First-principles data

HSE06 predicts that NiAs-type FeN in P63/mmc has a calculated bandgap of 0.00 eV.
r2SCAN predicts that NiRuGe2 in Pmc21 has a magnitude of e²qQ/h at the Ru site of 78.7 MHz and a highest nuclear quadrupole resonance frequency of ruthenium of 23.0 MHz.
r2SCAN+rVV10 predicts that (CH$_4$)(S$_8$) in P2 has an E$_{form}$ of -0.08 eV per atom.
r2SCAN+U gives herbertsmithite (Cl$_2$Cu$_3$H$_6$O$_6$Zn) a V$_{zz}$(H) of 3.76 ×10²¹ V/m², a H quadrupolar asymmetry parameter η$_Q$ of 0.03, a magnitude of e²qQ/h at the H site of 0.260 MHz, a highest nuclear quadrupole resonance frequency of hydrogen of 0.197 MHz, a V$_{zz}$(Cl) of 2.70 ×10²¹ V/m² and a Cl quadrupolar asymmetry parameter η$_Q$ of 0.09.
r2SCAN predicts that a (110)-oriented AuPb$_4$Rb$_3$ surface in Pmmn (outermost layer half a layer of Rb, subsurface Rb and Pb, from the bulk band edges) has a surface ionization potential (IP) of 2.34 eV.
r2SCAN gives AlV$_2$W$_3$ in C2/m an average Bader volume per V atom of 11.7 Å^3, an average Bader volume per W atom of 18.5 Å^3 and an average Bader volume per Al atom of 10.4 Å^3.
r2SCAN gives C$_4$CdHgN$_4$Se$_4$ in I$\bar{4}$ a NN C–N separation of 1.16 Å, a NN C–Se separation of 1.80 Å, a NN Cd–N separation of 2.17 Å and a NN Hg–Se separation of 2.71 Å.
r2SCAN predicts that LaIrCuAl5 in Imm2 has a free-carrier plasma energy without interband screening of 4.48 eV, a smallest principal value of unscreened ħω_p of 4.05 eV, a lowest volume plasmon energy E$_p$ of 14.98 eV, a plasmonic quality factor −ε$_1$/ε$_2$ at 633 nm of 0.01, a solar absorptivity of the opaque material of 40 % and a daylight transmission at 10 nm thickness of 19 %.
r2SCAN gives Br$_2$Sr$_2$Te$_5$ in Cmcm a difference in reflectivity between polarization directions at a wavelength of 633 nm of 77 points.
PBEsol gives AsIn$_6$N$_4$P in P3m1 a modulus of rigidity (Hill average) of 34.72 GPa, a Young's modulus (Voigt–Reuss–Hill average) of 92.85 GPa, an elastic modulus C$_{11}$ of 141.9 GPa, an elastic modulus C$_{12}$ of 72.48 GPa, an elastic modulus C$_{13}$ of 65.40 GPa and an elastic modulus C$_{33}$ of 166.1 GPa.
r2SCAN+rVV10 gives BH$_8$LiN$_2$ in Cc a shear modulus μ of 7.1 GPa, a Young's modulus of 18.8 GPa, a lateral contraction ratio ν of 0.31, a mass per unit volume of 0.96 g/cm³, a bulk modulus of 16.8 GPa and a universal elastic anisotropy (A$_U$) of 0.69.
r2SCAN gives HfZrO4 in P2/c an incompressibility of 170 GPa.
r2SCAN+rVV10 predicts that AsBiGa$_2$ in I$\bar{4}$2d has a ratio of bulk to shear moduli (K/G) of 1.64, a v$_l$ of 3.96 km/s, a transverse sound velocity of 2.30 km/s, an average elastic wave velocity v$_m$ of 2.55 km/s, a Debye characteristic temperature of 254 K and a lower limit of lattice thermal conductivity of 0.53 W/m·K.
r2SCAN+rVV10 gives Cs(C$_2$HO$_4$)(C$_2$H$_2$O$_4$)·2H$_2$O in P$\bar{1}$ a cell volume per atom of 10.4 A^3/atom. Measurements on Cs(C2HO4)(C2H2O4)·2H2O (P-1) find a volume of 11.18 Å³/atom (diffraction).
r2SCAN+U gives Cr$_2$HgO$_{14}$P$_4$ in P$\bar{1}$ a T$_N$ of 7.0 K, a mean-field ordering temperature of 10 K, a Curie-Weiss temperature θ$_{CW}$ of 1.6 K, a magnon bandwidth of 2.7 meV, a maximum magnon propagation speed of 0.66 km/s and a slowest spin-wave velocity v$_{sw}$ of 0.23 km/s.
r2SCAN+rVV10 gives Fr$_5$N$_3$Pt$_3$ in P$\bar{6}$2m a N_5d(E$_F$) of Pt in states/(eV·Pt atom) of 0.25 and a N_2p(E$_F$) of N in states/(eV·N atom) of 0.33.
r2SCAN gives Cl$_3$F$_2$K$_2$Sb in P2$_1$2$_1$2$_1$ a shear modulus μ of 8.0 GPa, a Young's modulus of 20.7 GPa, a lateral contraction ratio ν of 0.30, a mass per unit volume of 2.86 g/cm³, a bulk modulus of 16.9 GPa and a universal elastic anisotropy (A$_U$) of 0.50.
EAM (force field) predicts that CoFe$_3$Ni in Cmcm (remark: doubtful: it relaxed to a cell whose proportions differ from the given one's by over 8%) has a modulus of rigidity (Hill average) of 59.88 GPa, a Young's modulus (Voigt–Reuss–Hill average) of 160.1 GPa, a Γ-point frequency of the computational cell's topmost phonon branch of 320.2 cm⁻¹, a ΔE$_{mix}$ vs. Fmmm Fe$_3$Co$_2$ and Fmmm Fe$_3$Ni$_2$ of -15.84 meV per atom, an isotropic Poisson ratio (VRH) of 0.337 and an aggregate compressional wave velocity V$_P$ of 5.435 km/s.
r2SCAN with spin–orbit coupling gives Bi$_3$InO$_7$ in C222$_1$ (remark: The undoped crystal's own electrons and holes change the coefficient by 10 μV/K or more up to 10¹⁹ per cm³ at 300 K, up to 10²⁰ at 600 K and up to 10²¹ at 900 K, and the second set's often at heavier doping and lower temperature too. Those values, of which some even have their sign reversed, hang on the gap, and on giving electrons and holes the same relaxation time. r2SCAN usually makes a gap too narrow. HSE06 gives these bands a gap of 0.39 eV) an intrinsic Seebeck coefficient along the a axis at 300 K of -300 uV/K, an intrinsic Seebeck coefficient along the a axis at 600 K of -120 uV/K, an intrinsic Seebeck coefficient along the a axis at 900 K of -67 uV/K, a Seebeck coefficient along b at zero doping and T = 300 K of -49 uV/K, a Seebeck coefficient along b at zero doping and T = 600 K of -104 uV/K and a Seebeck coefficient along b at zero doping and T = 900 K of -93 uV/K.
r2SCAN+rVV10 predicts that CuRbSe$_4$Sm$_2$ in Cmcm has an E$_{form}$ of -1.77 eV per atom.
r2SCAN+U gives Cr$_2$Mg$_2$O$_7$ in C2/m a ΔE$_{hull}$ of 80 meV per atom and a mass per unit volume of 3.41 g/cm³.
HSE06 predicts that BeK$_4$P$_2$ in R$\bar{3}$m has a clamped-ion dielectric permittivity ε(∞) of 3.91, an index of refraction of 1.98, a Δn of 0.178, a below-gap reflectance of 0.108 and an electronic dipole polarizability of 26.0 Å³ per formula unit.
r2SCAN+rVV10 gives Cl$_6$CsPu in P$\bar{3}$1c an effective hole mass parallel to the ab plane of 22 m_0 and a hole effective mass along [001] of 7.4 m_0.
N12 gives double perovskite Ba$_2$O$_6$SbSc (+0.75% (001) biaxial strain) a wavenumber of the lowest-lying optical phonon at the Brillouin zone centre (negative if imaginary) of 99.78 cm⁻¹, an ε$_∞$ (isotropic average) of 4.399, a direction-averaged n(0) of 2.097 and a birefringence n$_∥$ − n$_⊥$ relative to the optic axis of 0.003.